DFT results

[a learned potential, harmonic, at constant volume, on a structure that the potential relaxed and DFT didn't] TlNaSb2TeS3 (P-1): harmonic vibrational heat capacity at T = 298 K using a machine-learning force field (MLFF) = 190.4 J/(mol K)
[a learned potential, harmonic, at constant volume, without any electrons' part, on a structure that the potential relaxed and DFT didn't] Ba2MgWO6 (Fm-3m), element: Mg: harmonic vibrational heat capacity at T = 298 K using a machine-learning force field (MLFF) = 197 J/(mol K)
[a learned potential, harmonic, at constant volume, without any electrons' part, on a structure that the potential relaxed and DFT didn't] CdK2GeS4 (I-42m): harmonic vibrational heat capacity at T = 298 K using a machine-learning force field (MLFF) = 183.2 J/(mol K)
[a learned potential, harmonic, at constant volume, without any electrons' part, on a structure that the potential relaxed and DFT didn't] In15Ag16SbSe16S16 (C2), element: Sb: harmonic vibrational heat capacity at T = 298 K using a machine-learning force field (MLFF) = 1504 J/(mol K)
[PET-OMat, harmonic, at constant volume, on a structure that the potential relaxed and DFT didn't] CrSi3 (Pmma): harmonic vibrational heat capacity at T = 298 K using a machine-learning force field (MLFF) = 82.4 J/(mol K)
[PET-MAD, harmonic, at constant volume, on a structure that the potential relaxed and DFT didn't] MoSc2O5 (C2/m): harmonic vibrational heat capacity at T = 298 K using a machine-learning force field (MLFF) = 153.6 J/(mol K)
[a learned potential, harmonic, at constant volume, without any electrons' part, on a structure that the potential relaxed and DFT didn't] rock-salt ScS: harmonic vibrational heat capacity at T = 298 K using a machine-learning force field (MLFF) = 44.4 J/(mol K)
[PET-MAD, harmonic, at constant volume, on a structure that the potential relaxed and DFT didn't] Ca4HfAs4 (P212121): harmonic vibrational heat capacity at T = 298 K using a machine-learning force field (MLFF) = 213.3 J/(mol K)
[a learned potential, harmonic, at constant volume, without any electrons' part, on a structure that the potential relaxed and DFT didn't] In4Te3 (Pnnm): harmonic vibrational heat capacity at T = 298 K using a machine-learning force field (MLFF) = 170.8 J/(mol K)
[a learned potential, harmonic, at constant volume, without any electrons' part, on a structure that the potential relaxed and DFT didn't] Tb2Ge2O7 (Fd-3m), element: Ge: harmonic vibrational heat capacity at T = 298 K using a machine-learning force field (MLFF) = 204 J/(mol K) [measured: Tb2Ge2O7 (P41212): heat capacity = 227.1 J/(mol K) (polycrystal, 298 K, DSC at 350-1000 K)]
[a learned potential, harmonic, at constant volume, on a structure that the potential relaxed and DFT didn't] AuTlSe (Pmma): harmonic vibrational heat capacity at T = 298 K using a machine-learning force field (MLFF) = 72.9 J/(mol K)
[PET-MAD, harmonic, at constant volume, on a structure that the potential relaxed and DFT didn't] Li3O2 (C2/m): harmonic vibrational heat capacity at T = 298 K using a machine-learning force field (MLFF) = 86.5 J/(mol K)
[PET-OMat, harmonic, at constant volume, on a structure that the potential relaxed and DFT didn't] Ca4NiO5 (R-3m): harmonic vibrational heat capacity at T = 298 K using a machine-learning force field (MLFF) = 212 J/(mol K)
[a learned potential, harmonic, at constant volume, without any electrons' part, on a structure that the potential relaxed and DFT didn't] Pd4ZrHfBa2 (P4/mmm): harmonic vibrational heat capacity at T = 298 K using a machine-learning force field (MLFF) = 195.2 J/(mol K)
[a learned potential, harmonic, at constant volume, without any electrons' part, on a structure that the potential relaxed and DFT didn't] CaSr4O5 (R-3m): harmonic vibrational heat capacity at T = 298 K using a machine-learning force field (MLFF) = 220 J/(mol K)
[PET-MAD, harmonic, at constant volume, on a structure that the potential relaxed and DFT didn't] Ti2AlAgO6 (C2/m): harmonic vibrational heat capacity at T = 298 K using a machine-learning force field (MLFF) = 187 J/(mol K)
[PET-MAD, harmonic, at constant volume, on a structure that the potential relaxed and DFT didn't] WZrO5 (P-1): harmonic vibrational heat capacity at T = 298 K using a machine-learning force field (MLFF) = 130.9 J/(mol K)
[a learned potential, harmonic, at constant volume, without any electrons' part, on a structure that the potential relaxed and DFT didn't] Ni3GaP3 (Imm2): harmonic vibrational heat capacity at T = 298 K using a machine-learning force field (MLFF) = 152.6 J/(mol K)
[PET-MAD, harmonic, at constant volume, on a structure that the potential relaxed and DFT didn't] NbHfLaO5 (Pca21): harmonic vibrational heat capacity at T = 298 K using a machine-learning force field (MLFF) = 157.6 J/(mol K)
[a learned potential, harmonic, at constant volume, without any electrons' part, on a structure that the potential relaxed and DFT didn't] Ni2MgLaGe2 (P-3m1): harmonic vibrational heat capacity at T = 298 K using a machine-learning force field (MLFF) = 140.4 J/(mol K)
[PET-OMat, harmonic, at constant volume, on a structure that the potential relaxed and DFT didn't] Hf2GeN4 (Pnma): harmonic vibrational heat capacity at T = 298 K using a machine-learning force field (MLFF) = 129.5 J/(mol K)
[PET-MAD, harmonic, at constant volume, on a structure that the potential relaxed and DFT didn't] Ni5MgAs4 (P42mc): harmonic vibrational heat capacity at T = 298 K using a machine-learning force field (MLFF) = 233 J/(mol K)
[PET-MAD, harmonic, at constant volume, on a structure that the potential relaxed and DFT didn't] Zr3TiN5 (Cmcm): harmonic vibrational heat capacity at T = 298 K using a machine-learning force field (MLFF) = 171.0 J/(mol K)
[PET-MAD, harmonic, at constant volume, on a structure that the potential relaxed and DFT didn't] AlYSr2O5 (P21/c): harmonic vibrational heat capacity at T = 298 K using a machine-learning force field (MLFF) = 179.1 J/(mol K)
[PET-MAD, harmonic, at constant volume, on a structure that the potential relaxed and DFT didn't] Sr2Ge2Si (P42/mcm): harmonic vibrational heat capacity at T = 298 K using a machine-learning force field (MLFF) = 118.5 J/(mol K)
[a learned potential, harmonic, at constant volume, without any electrons' part, on a structure that the potential relaxed and DFT didn't] PbCu7W8O32 (C2), element: Pb: harmonic vibrational heat capacity at T = 298 K using a machine-learning force field (MLFF) = 888 J/(mol K)
[a learned potential, harmonic, at constant volume, without any electrons' part, on a structure that the potential relaxed and DFT didn't] Ti15BaC12O6 (P-31m), element: Ba: harmonic vibrational heat capacity at T = 298 K using a machine-learning force field (MLFF) = 592 J/(mol K)
[PET-MAD, harmonic, at constant volume, on a structure that the potential relaxed and DFT didn't] K3Pb5ThF17 (Pm), element: F: harmonic vibrational heat capacity at T = 298 K using a machine-learning force field (MLFF) = 603 J/(mol K)
[a learned potential, harmonic, at constant volume, without any electrons' part, on a structure that the potential relaxed and DFT didn't] Y2Ge (Cmcm): harmonic vibrational heat capacity at T = 298 K using a machine-learning force field (MLFF) = 72.0 J/(mol K)
[a learned potential, harmonic, at constant volume, without any electrons' part, on a structure that the potential relaxed and DFT didn't] LiNbO3-type ZnSnO3 (R3c): harmonic vibrational heat capacity at T = 298 K using a machine-learning force field (MLFF) = 95.0 J/(mol K)
[a learned potential, harmonic, at constant volume, without any electrons' part, on a structure that the potential relaxed and DFT didn't] RbGdTi2O6 (Cmc21): harmonic vibrational heat capacity at T = 298 K using a machine-learning force field (MLFF) = 195 J/(mol K)
[PET-MAD, harmonic, at constant volume, on a structure that the potential relaxed and DFT didn't] Sc2Mg2O5 (Cmcm): harmonic vibrational heat capacity at T = 298 K using a machine-learning force field (MLFF) = 169.2 J/(mol K)